GaPdY (Pnma) | r²SCAN | volume 20 Å³ per atom
anatase titania | HSEsol | computed band gap Eg 3.5 eV [measured: band gap = 3.2 eV (anatase)]
CoF3 (C2/c) | r2SCAN+U fit to orders | θCW (fit to energies of magnetic configurations) -565 K | magnon speed from a fit to the energies of magnetic configurations 22.9 km/s | mean-field Néel temperature T_N from energy mapping 522 K
AsSnTi2 (P-6m2), element: Sn | PBEsol, harmonic | PBEsol frequency of the lowest zone-center optical mode (imaginary given as negative) 94 cm^-1 | highest Γ-point phonon frequency without LO-TO splitting (PBEsol) 330 cm^-1 | min ωph(q) over cell-doubling q (PBEsol, < 0 if imaginary) 67 cm^-1 | GGA-PBEsol frequency of the leading phonon instability (negative, 0 if absent) 0 cm^-1 | highest phonon frequency calculated with PBEsol 330 cm^-1 | average phonon frequency (PBEsol) 185 cm^-1
Ba3Br8Pb (Pm-3m) | r2SCAN+rVV10 | crystallographic density Dx 4.81 g/cm3 | cohesive energy of the solid 3.95 eV/atom
cubic potassium aluminate | r²SCAN | formation energy from the elements -2.7 eV/atom [measured: KAlO2 (Pbca): formation enthalpy = -1141 kJ/mol (298 K)]
anatase-type tantalum oxynitride | r²SCAN | high-frequency relative permittivity 6.69 | min ω_opt(Γ) 99 cm^-1 | highest Γ-point phonon frequency including LO–TO splitting 848 cm^-1
CsSi2O3N (Imma) | r2SCAN+rVV10 | volume 16 Å³ per atom
potassium dichloroiodate(I) (R-3m) | an independent-particle absorption spectrum (r2SCAN, shifted to HSE06's gap) (remark: by direct transitions alone, 0.33 eV above the indirect gap) | E(α = 1 μm⁻¹) 3.53 eV
ordered NbAs0.5P0.5 (Pmm2), 1 + 1 superlattice | MACE-MPA-0 (machine-learned potential) | bulk modulus B 192 GPa
AsMg2PRb2 (P-6m2) | r2SCAN+rVV10 | formation energy from the elements -0.7 eV/atom
geversite (platinum diantimonide) | PET-OMAD-S (machine-learned potential) (remark: without LO-TO splitting) | ω_max(Γ) 189 cm^-1 [measured: highest zone-centre phonon = 202 cm⁻¹ (single crystal, 295 K, far-infrared reflectivity)]
BeI4Zn (I-4), temperature: 300, bands: hse06, carriers: holes, doping: 19 | r2SCAN's bands fitted to HSE06's (with spin-orbit coupling) | Eg of the adopted band structure in HSE06 with spin-orbit interaction 3.96 eV
Al4BaCuGe2 (P4/mmm) | r²SCAN | shear modulus μ 40 GPa | modulus of elasticity in tension 99 GPa
Ta2NbBi (P4/mmm) | r2SCAN+rVV10 | total density of states (TDOS) at EF 0.95 per eV per atom
Th3Sb2Te (I4/mmm) | r2SCAN+rVV10 | crystallographic density Dx 9.30 g/cm3 | energy above the lowest-energy combination of other phases 29 meV/atom | cohesive energy of the solid 5.69 eV/atom | total density of states (TDOS) at EF 0.76 per eV per atom
AsClNbO5Rb (P4/nmm) | r²SCAN | crystallographic density Dx 3.52 g/cm3 | energy above the lowest-energy combination of other phases 10 meV/atom | cohesive energy of the solid 4.97 eV/atom
CuSi2P3 (Cc) | r2SCAN+rVV10 | energy above the lowest-energy combination of other phases -103 meV/atom
H30Si14C6O25 (R-3) | r2SCAN+rVV10 | volume 15 Å³ per atom
AuInPdSn (P3m1) | r²SCAN | density of states N(E) averaged over approximately EF ± 0.2 eV 0.482 states/eV per atom | mean Fermi speed 8.330 10⁵ m/s | direction-averaged Drude plasma frequency 7.137 eV | ħω_p,ab 7.697 eV | ħω_p,c 5.859 eV | direction-averaged ρλ 9.553 10⁻¹⁶ Ω m²
Cl4NaSc (P2/c) | HSE06+D3 | computed direct band gap 5.36 eV | crystallographic density Dx 2.42 g/cm3
zirconium monobromide (R3m) | GGA-PBE | formation energy from the elements -0.8 eV/atom
caesium niobate (Pm-3m) | HSE | computed band gap Eg 2.5 eV
F6NiTl2 (Fm-3m) | HSE | computed band gap Eg 2.3 eV